- ErCoC2 in Amm2: r²SCAN modulus of rigidity 107 GPa, E 270 GPa, Poisson's ratio (μ) 0.26, crystal density 8.98 g cm⁻³, bulk modulus 177 GPa, AU 0.46
- tetragonal Mg5Au4Zn4 in I4/m: r²SCAN modulus of rigidity 22.4 GPa, E 61.7 GPa, Poisson's ratio (μ) 0.37, crystal density 8.38 g cm⁻³, bulk modulus 82.2 GPa, AU 1.6
- spinel CuRh2S4 in Fd-3m: r²SCAN modulus of rigidity 36.3 GPa, E 98.9 GPa, Poisson's ratio (μ) 0.36, crystal density 5.61 g cm⁻³, bulk modulus 120 GPa, AU 0.15 [measured: density 5.48 g/cm³ (cuprorhodisite)]
- triclinic AuSiF6 in P-1: r²SCAN modulus of rigidity 13.4 GPa, E 35.1 GPa, Poisson's ratio (μ) 0.30, crystal density 5.58 g cm⁻³, bulk modulus 25.8 GPa, AU 11
- CuAs2Se in P3m1: r²SCAN+rVV10 modulus of rigidity 25.9 GPa, E 66.9 GPa, Poisson's ratio (μ) 0.29, crystal density 5.81 g cm⁻³, bulk modulus 51.7 GPa, AU 0.69
- tetragonal Sr2MgAg3Sb4 in P-4m2: r²SCAN+rVV10 modulus of rigidity 21.0 GPa, E 56.0 GPa, Poisson's ratio (μ) 0.34, crystal density 6.36 g cm⁻³, bulk modulus 56.5 GPa, AU 0.24
- B2 zirconium cobalt: r²SCAN modulus of rigidity 67.5 GPa, E 173 GPa, Poisson's ratio (μ) 0.28, crystal density 7.54 g cm⁻³, bulk modulus 133 GPa, AU 0.01 [measured: shear modulus 49.2 GPa (polycrystal, 296 K, ultrasonic), Young's modulus 132 GPa (polycrystal, 296 K, ultrasonic), Poisson's ratio 0.338 (polycrystal, ultrasonic), density 7.7 g/cm³, bulk modulus 140 GPa (polycrystal, 296 K, ultrasonic)]
- rhombohedral CuNbO3 in R3c: r²SCAN+U modulus of rigidity 42 GPa, E 115 GPa
- tetragonal YPtGa5 in P4/mmm: r²SCAN modulus of rigidity 42.8 GPa, E 111 GPa, Poisson's ratio (μ) 0.30, crystal density 8.15 g cm⁻³, bulk modulus 92.8 GPa, AU 0.35
- ThMn12-type YFe12 in I4/mmm: r²SCAN modulus of rigidity 67.6 GPa, E 175 GPa, Poisson's ratio (μ) 0.29, crystal density 7.35 g cm⁻³, bulk modulus 140 GPa, AU 0.05
- tetragonal Ti3Mn2Ir in P4/mmm: r²SCAN modulus of rigidity 76.9 GPa, E 201 GPa, Poisson's ratio (μ) 0.31, crystal density 9.00 g cm⁻³, bulk modulus 174 GPa, AU 0.64
- hexagonal ZrVB4 in P6/mmm: r²SCAN modulus of rigidity 238 GPa, E 550 GPa, Poisson's ratio (μ) 0.15, crystal density 5.71 g cm⁻³, bulk modulus 262 GPa, AU 0.12
- Ti3Rh2IrGa3 in P-62m: r²SCAN modulus of rigidity 77.6 GPa, E 204 GPa, Poisson's ratio (μ) 0.32, crystal density 9.30 g cm⁻³, bulk modulus 182 GPa, AU 0.11
- Sr3MnTiO7 in I4mm: r²SCAN+U modulus of rigidity 94.7 GPa, E 235 GPa, Poisson's ratio (μ) 0.24, crystal density 5.28 g cm⁻³, bulk modulus 153 GPa, AU 0.06
- orthorhombic La3Mg4In4 in Immm: r²SCAN modulus of rigidity 37.2 GPa, E 89.6 GPa, Poisson's ratio (μ) 0.20, crystal density 5.36 g cm⁻³, bulk modulus 50.1 GPa, AU 0.41
- tetragonal BaPtSnGe2 in I4mm: r²SCAN modulus of rigidity 37.7 GPa, E 97.5 GPa, Poisson's ratio (μ) 0.29, crystal density 8.42 g cm⁻³, bulk modulus 79.1 GPa, AU 0.02